CsSrVI6 (C2, No. 5)
functional: r2SCAN+U+rVV10
V/N: 48.4 Å³ per atom

Zr4IrSi (P4/mcc, No. 124)
functional: r2SCAN meta-GGA
V/N: 19.9 Å³ per atom

Ag5Zn2Al (Pbam)
functional: r2SCAN meta-GGA
V/N: 16.1 Å³ per atom

Sr2CuIrIn4 (Amm2, No. 38)
functional: HSEsol
V/N: 23.4 Å³ per atom

ordered In0.25Ga0.75P (R3m, No. 160)
functional: HSE06 hybrid DFT
V/N: 21.7 Å³ per atom

Sr8Mg2Ag (C2/m, No. 12)
functional: r2SCAN meta-GGA
V/N: 43.8 Å³ per atom

Ca2RuAl3 (P63/mmc)
functional: r2SCAN meta-GGA
V/N: 19.8 Å³ per atom

Ti2Mo2C3 (C2/m, No. 12)
functional: DFT (PBEsol)
V/N: 11.1 Å³ per atom

Pt2Zn3 (Fdd2, No. 43)
functional: r2SCAN meta-GGA
V/N: 14.3 Å³ per atom

Cs2GeTe3O12 (R-3m)
functional: r2SCAN meta-GGA
V/N: 14.2 Å³ per atom

Bi2Te2.667Se0.333 (R-3m, No. 166), randomly substituted solid solution
functional: r2SCAN+rVV10
V/N: 34.4 Å³ per atom

NbNi6Ge (P-6m2, No. 187)
functional: r2SCAN meta-GGA
V/N: 11.5 Å³ per atom

ordered Rb0.5Na0.5HgBr3 (R-3, No. 148)
functional: r2SCAN+rVV10
V/N: 35.7 Å³ per atom

Ba2AuP (Fm-3m, No. 225)
functional: r2SCANh
V/N: 30.6 Å³ per atom

RbBiS2 (R3m, No. 160)
functional: PET-OMat-S+D3(BJ) (machine-learned potential)
V/N: 28.3 Å³ per atom

W3C2 (Amm2, No. 38)
functional: r2SCAN meta-GGA
V/N: 11.6 Å³ per atom

MgSiN2 (Pmc21, No. 26)
functional: r2SCAN meta-GGA
V/N: 10.6 Å³ per atom

La6Mg23S (Fm-3m, No. 225)
functional: r2SCAN meta-GGA
V/N: 25.9 Å³ per atom

NbSe2Cl2 (P-1, No. 2)
functional: r2SCAN+rVV10
V/N: 23.8 Å³ per atom
experiment: volume 23.68 Å³/atom (diffraction)

YbAuSi (Imm2, No. 44)
functional: r2SCAN meta-GGA
V/N: 19.5 Å³ per atom
experiment: volume 19.49 Å³/atom (diffraction)

AgGeTe3 (Cc, No. 9)
functional: r2SCAN+rVV10
V/N: 30.8 Å³ per atom

ordered CdS0.25Se0.25Te0.5 (R3m, No. 160), -1% biaxial strain in the (0001) plane
functional: DFT (PBEsol)
V/N: 29.8 Å³ per atom

TaTe3 (P21/m, No. 11)
functional: r2SCAN+rVV10
V/N: 28.3 Å³ per atom

LaScCu2 (R-3m, No. 166)
functional: r2SCAN meta-GGA
V/N: 21.8 Å³ per atom